Calculated properties

Crystal & Space group & System & experiment & Theory & Remark & Result \\
\hline
Al2AsIn2N3 & Cmm2 & P = 4.5 GPa & - & SG4 & - & lowest optical phonon at the zone centre (negative if imaginary) 83.16 cm⁻¹ \\
NiSnYb & Pnma & - & saturation moment per atom 0.283 μB (TiNiSi type, ordered moment) & r2SCAN+rVV10 & - & net magnetic moment 0.0 μB/atom \\
CsI8Rb2Th & P2/m & - & - & r2SCAN+rVV10 & - & field gradient Vzz (Cs) -1.30 ×10²¹ V/m²; field gradient's asymmetry (Cs) 0.21; quadrupole coupling size (Cs) 0.108 MHz; highest NQR line (Cs) 0.023 MHz; field gradient Vzz (Rb) -2.59 ×10²¹ V/m²; field gradient's asymmetry (Rb) 0.54 \\
V5Cr & Cmmm & - & - & r2SCAN & - & volume 13 Å³/atom \\
AlOs4Si3 & R3 & - & - & r2SCAN & - & volume 13 Å³/atom \\
monoclinic gallium sesquisulfide & Cc & - & - & r2SCAN & - & distance to the next valence band 0.50 eV \\
B8O & Cm & mobile electrons & - & HSE06 + SOC & - & Seebeck coefficient at 300 K (doping 1e+18 per cm³) -590 μV/K; Seebeck coefficient at 300 K (doping 1e+19 per cm³) -393 μV/K; Seebeck coefficient at 300 K (doping 1e+20 per cm³) -206 μV/K; Seebeck coefficient at 300 K (doping 1e+21 per cm³) -73 μV/K \\
C11H14N2OS & P-1 & - & - & r2SCAN+rVV10 & - & shear modulus 5.6 GPa; Young's modulus 14.4 GPa; Poisson ratio 0.29; density 1.41 g/cm³; hydrostatic bulk modulus 10.9 GPa; universal anisotropy index 3.4 \\
GdGeSc & I4/mmm & - & saturation moment per atom 2.333 μB (approximate) & r2SCAN & - & magnetisation 1.33 T; spin polarisation at Fermi level 62 % \\
CaO6Si2Zn clinopyroxene & - & neutral calcium vacancy, Ca-rich conditions & - & r2SCAN & - & unrelaxed formation energy 11.23 eV; change of net moment 2 μB \\
beta-caesium sulphate & - & chlorine dopant on an oxygen site, 4c position, (x, y, z) = (0.44, 0.25, 0.59) & - & r2SCAN with HSE06 band edges & - & unpaired electrons (charge +1) 0.00; unpaired electrons (charge 0) 1; unpaired electrons (charge -1) 0.00 \\
BiCu2Pd9 & P4/mmm & - & - & r2SCAN & - & electrons per atom (filled shells, Bi 6p) 2.9; band centre from the Fermi level (filled shells, Bi 6p) -4.66 eV \\
Co2PdNi2 & C2/m & - & - & HSE06 & without LO-TO splitting & highest zone-center phonon frequency 254 cm-1 \\
As4Te3 & R-3m & - & - & rev-vdW-DF2 & - & formation energy 0.0 eV/atom \\
Fm-3m LiBr(100) on top of P6_3mc GaN(11-20) & - & - & - & r2SCAN+rVV10 & - & work of separation 1.25 J/m²; shortest distance across 1.99 Å; interface dipole -0.808 eV \\
V11W2 & R-3m & - & - & r2SCAN & - & states at Fermi level with spin-orbit coupling 0.60 per eV per atom; cohesive energy with spin-orbit coupling 5.04 eV/atom \\